First-principles data

crystal & space group & system & measured & functional & result \\
\hline
rocksalt vanadium monocarbide & Fm-3m, #225 & - & - & DFT (LDA) & density of states within about 0.2 eV of the Fermi level 0.531 states/eV per atom; mean Fermi velocity 4.882 10⁵ m/s \\
B2OTi2 & P-6m2, #187 & - & - & DFT (r2SCAN) & density 4.89 g/cm³; energy above competing phases 67 meV/atom; cohesive energy 6.64 eV/atom; states at Fermi level 0.11 per eV per atom \\
Si2H4O(OH)F & P1 & - & - & r2SCAN+D4 & computed least direct gap 6.41 eV \\
cubic elpasolite cesium lithium lanthanum bromide & - & - & - & hybrid DFT (HSE06) & computed least direct gap 5.32 eV \\
tetragonal barium peroxide & I4/mmm, #139 & - & bulk modulus = 105 GPa & DFT-PBEsol & bulk modulus 80 GPa \\
Lu2VPO8 & I-4m2 & - & - & DFT (LDA) & volume 11.7 Å³/atom \\
tetragonal strontium dicarbide & - & ε = +2% along [110], all other strain components zero & - & DFT-PBEsol & energy relative to the unstrained cell 1.896 meV/atom; uniaxial stress, positive in tension 1.813 GPa \\
AlB2N2P & I-4m2, #119 & (001) plane strained biaxially by -2.4% & - & DFT-PBE & hole mass (harmonic mean over directions) 0.364 m_e; energy relative to the unstrained cell 14.74 meV/atom; mean in-plane stress, positive in tension -10.52 GPa \\
half-Heusler BiNiY & F-43m, #216 & - & - & revPBE & Poisson's ratio (Hill average) 0.243; longitudinal speed of sound in a polycrystal 4.035 km/s; transverse speed of sound in a polycrystal 2.351 km/s; elastic Debye temperature 272.4 K \\
MgSO3·5H2O & P1 & - & - & r2SCAN+rVV10 & computed least direct gap 5.66 eV \\
Hf2ZrSe6 & C2/m & sheet, 2 layers & - & vdW-DF-cx & computed smallest direct gap 0.465 eV \\
beta-mercuric sulfide & - & - & HgS (F-43m): optical gap = 0.54 eV (film, absorption edge from transmission and reflection) & mBJ & computed band gap 0.67 eV \\
Li2NaSb & Fm-3m, #225 & pressurized to 7.5 GPa & - & DFT-PBEsol & lowest optical phonon at the zone centre (negative if imaginary) 189.5 cm⁻¹; mean lattice thermal conductivity at 300 K 8.657 W/(m K); mean lattice thermal conductivity at 300 K with a single isotope of each element 9.109 W/(m K) \\
H3IrMg2 & P4/mmm, #123 & - & - & DFT (r2SCAN) & density 6.03 g/cm³; energy above competing phases 23 meV/atom; cohesive energy 3.34 eV/atom; states at Fermi level 0.08 per eV per atom \\
Cl2SiY2 & P63mc, #186 & - & - & r2SCAN+rVV10 & net moment 0.00 μB/atom \\
half-Heusler MnPdTe & - & - & - & DFT (r2SCAN) & net moment 0.00 μB/atom \\